Calculated properties

crystal, space group, theory, spin moment at the Cr site [Bohr magnetons], experiment
Sc3CrO6, R-3, LAK, 2.47, -
CuCrO2, "R-3m, No. 166", HSE06+D3, 2.44, "ordered moment = 2.8 μB (for Cr, give or take 0.2, the largest moment of an elliptical helix, at 5 K, by neutron diffraction, on a single crystal)"